Within r2SCAN, against HSE06's band edges, interstitial H in Cu3AuP4N8 [P-4] is found to have a donor ionisation energy (E_C − E_D) of 0.90 eV, a defect acceptor level above the valence band edge of 2.12 eV, a deepest defect level measured from the nearest band edge of 0.90 eV and a ΔE_form(H_i, q = +1, E_F = E_VBM) for a H2 gas reservoir of 0.35 eV.
P63/mmc Ti2InN(0001) on R-3m RbLaSe2(0001) was studied in r2SCAN+rVV10, where its shortest interatomic distance across the interface equals 3.73 Å and its interfacial dipole energy equals 2.42 eV.
Within DFT (r2SCAN), H6 Ir1 Li1 Sc1 [F-43m] is found to have a cell volume per atom of 8.2 Å³/atom.
Er3 Ga8 Rh3 [Immm] was studied in DFT (r2SCAN), where its position of the reflectivity dip equals 480 nm and its dip reflectance equals 48 %.
Within DFT (r2SCAN), B21 N5 O24 [P312] is found to have a fraction of the positive contribution to thermal expansion canceled by modes with negative Grüneisen parameters at 300 K (r2SCAN) of 317 % and an α_V/3 at 300 K (r2SCAN, full QHA) of -5.1 ppm/K.
Within DFT (r2SCAN), TiRhAu [Cmcm] is found to have a titanium electric field gradient (V_zz) of 0.29 ×10²¹ V/m², an absolute value of eQV_zz/h at the titanium nucleus of 1.73 MHz, a highest nuclear quadrupole resonance frequency of titanium of 0.364 MHz, a rhodium electric field gradient (V_zz) of -2.06 ×10²¹ V/m² and a quadrupole asymmetry parameter for rhodium of 0.64.
Within DFT (PBEsol), Ge1 In1 P1 [P6_3mc] (under biaxial strain of -3% in the (11-20) plane) (remark: doubtful) is found to have an E_strained − E_unstrained of 5.492 meV per atom.
Br4 Fe1 Mg1 [C2/m] was studied in r2SCAN+U+rVV10, where its distance between the nearest iron and bromine atoms equals 2.64 Å and its distance between the nearest magnesium and bromine atoms equals 2.66 Å.
Ga5 Rh1 Y3 [P-62m] was studied in DFT (r2SCAN) (remark: metallic, and in good metals electrons carry most of the heat), where its B/G ratio equals 1.47, its longitudinal wave speed c_L equals 5.14 km/s, its shear-wave speed c_s equals 3.07 km/s, its average elastic wave velocity v_m equals 3.39 km/s, its Debye temperature equals 375 K and its minimum lattice thermal conductivity equals 0.86 W/(m K).
Within DFT (r2SCAN), Au1 Cd1 Ga1 La1 [F-43m] is found to have a softest optical mode frequency at q = 0 (negative if unstable) of 74.40 cm-1.
Ge1 Mg1 Ru1 [Pnma] was studied in DFT (r2SCAN), where its bare intraband plasma frequency ħω_p equals 2.83 eV, its lowest unscreened intraband plasma energy over electric-field directions equals 2.70 eV, its lowest-energy plasmon equals 18.60 eV, its localised surface plasmon Q factor (−ε_1/ε_2) for 633 nm light equals 0.11, its solar energy absorption of an opaque layer equals 46 % and its visible transmittance T_vis at a film thickness of 10 nm equals 30 %.
Al3 Ir1 Ni1 Zn1 Zr3 [P-6] was studied in DFT (r2SCAN), where its cell volume per atom equals 16.8 Å³/atom.
Cd1 Mg2 Te3 [Imm2] was studied in r2SCAN+rVV10, where its cell volume per atom equals 33.8 Å³/atom.
Within r2SCAN+rVV10 with HSE06 band edges, an O self-interstitial in smirnite (Bi2O2(TeO3)) (growth conditions giving the lowest defect formation energy) (remark: further charges may be stable) is found to have a formation energy (charge 0, Fermi level at VBM) of 1.34 eV, a formation energy (charge -1, Fermi level at VBM) of 3.39 eV and a formation energy (charge -2, Fermi level at VBM) of 5.11 eV.
Ag2 Au1 Ca4 In1 [R-3m] was studied in HSE03, where its N(E) within ~0.4 eV of E_F equals 0.504 states/eV per atom.
Within DFT (r2SCAN), Ga6 Pt4 Y1 [P-6m2] is found to have an Y-4d N(E_F) per eV per Y atom of 0.49, a Pt-5d N(E_F) per eV per Pt atom of 0.22, a Ga-4s N(E_F) per eV per Ga atom of 0.066 and a Ga-4p N(E_F) per eV per Ga atom of 0.31.
the C49-TiSi2/Si(100) metal-semiconductor junction, with interfacial Sc was studied in DFT (r2SCAN), where its interfacial energy equals 1.16 J/m².
Within r2SCAN + SOC, Co2 In1 Mg2 [P4/mbm] is found to have a Co orbital moment for magnetization along the c axis of 0.074 Bohr magnetons and a Co orbital magnetic moment (spin quantization axis along a) of 0.070 Bohr magnetons.
Fe13Co3 [P4/mmm] was studied in DFT (r2SCAN), where its ħω_p equals 5.80 eV, its v_F,rms equals 5.62 ×10⁵ m/s, its figure of merit ρ_0λ equals 10.9 ×10⁻¹⁶ Ω m², its minimum plasma energy ħω_p equals 5.78 eV, its plasma frequency along the direction where it is highest equals 5.83 eV and its figure of merit ρλ along the optimal transport axis equals 10.8 ×10⁻¹⁶ Ω m².
Within DFT (r2SCAN), BaMgGaAl2 [Imm2] is found to have a distance between the nearest gallium and aluminum atoms of 2.65 Å, a distance between the nearest magnesium and gallium atoms of 2.76 Å and a distance between the nearest barium and gallium atoms of 3.50 Å.
the ZrGe2/Ga2AsP(110) metal-semiconductor junction was studied in DFT (r2SCAN), where its interfacial energy equals 0.57 J/m².
strontium yttrium oxide [Cmcm] (absolute temperature 300 K) was studied in DFT (r2SCAN), where its κ_ph equals 8.2 W/(m K), its isotopically pure lattice thermal conductivity equals 8.2 W/(m K), its lattice thermal conductivity at a grain size of 100 nm equals 5.8 W/(m K), its lattice thermal diffusivity (D_lat) equals 3.5 mm²/s, its C_V per unit volume equals 2.34 MJ/(m³ K) and its anharmonic phonon line width in % of frequency (heat-capacity-weighted average) equals 1.8. Experimentally, SrY2O4 (Pnma) has a thermal conductivity of 7.6 W/(m K) (polycrystal, 99% dense, 300 K, laser flash with DSC heat capacity).
Within r2SCAN+U, Cu2 La1 O8 Ra2 Ta1 [P4/mmm] is found to have an absolute value of eQV_zz/h at the tantalum nucleus of 1701 MHz and a highest nuclear quadrupole resonance frequency of tantalum of 364 MHz.
Se replacing S (3-fold site) in ordered Sn0.2Ge0.8S0.4Te0.6 [Cm] (1 of 6 replaced) was studied in optB88-vdW (remark: doubtful: it includes the strain energy of another functional's geometry), where its substitution energy equals 0.43 eV.
Within DFT (r2SCAN), La2ZrN2S2 [I4/mmm] is found to have a distance between the nearest zirconium and nitrogen atoms of 2.14 Å, a distance between the nearest zirconium and sulfur atoms of 2.62 Å and a distance between the nearest lanthanum and nitrogen atoms of 2.77 Å.
Ta3Sb2S6 [P63/mcm] was studied in DFT (r2SCAN), where its ⟨V_Bader⟩(Ta) equals 12.9 Å³, its ⟨V_Bader⟩(Sb) equals 34.5 Å³ and its ⟨V_Bader⟩(S) equals 22.5 Å³.
Within r2SCAN+rVV10, Mo1 Nb1 S10 Ta3 [R3m] is found to have an absolute value of eQV_zz/h at the molybdenum nucleus of 4.64 MHz and a highest nuclear quadrupole resonance frequency of molybdenum of 1.39 MHz.
Within DFT (r2SCAN), the (01-15) Al1 Ca2 Pd3 surface [R-3m] is found to have a surface energy per unit area of 1.13 J/m².
Within DFT (r2SCAN), Cu1 Ir2 Y2 [C2/c] is found to have an yttrium electric field gradient (V_zz) of 7.92 ×10²¹ V/m², a quadrupole asymmetry parameter for yttrium of 0.54, a copper electric field gradient (V_zz) of -3.99 ×10²¹ V/m², a quadrupole asymmetry parameter for copper of 0.39, an absolute value of eQV_zz/h at the copper nucleus of 21.2 MHz and a highest nuclear quadrupole resonance frequency of copper of 10.9 MHz.
Within DFT (PBEsol), TaMoCo8Al2 [P3m1] is found to have a N(E) within ~0.4 eV of E_F of 1.301 states/eV per atom, a DOS spin polarization near E_F of -7.49 %, a G_VRH of 94.83 GPa, an E_VRH of 251.6 GPa, an elastic tensor component C11 of 409.0 GPa and an elastic tensor component C12 of 171.3 GPa.
Bi1 Mg1 O12 P3 Ti1 [R3c] was studied in DFT (r2SCAN), where its phosphorus electric field gradient (V_zz) equals 3.22 ×10²¹ V/m² and its quadrupole asymmetry parameter for phosphorus equals 0.70.
Within DFT (r2SCAN), Ag(O2)F [C2221] is found to have a hull distance of 69 meV per atom, a cohesion energy of 2.88 eV/atom and a mass per unit volume of 4.57 g/cm³.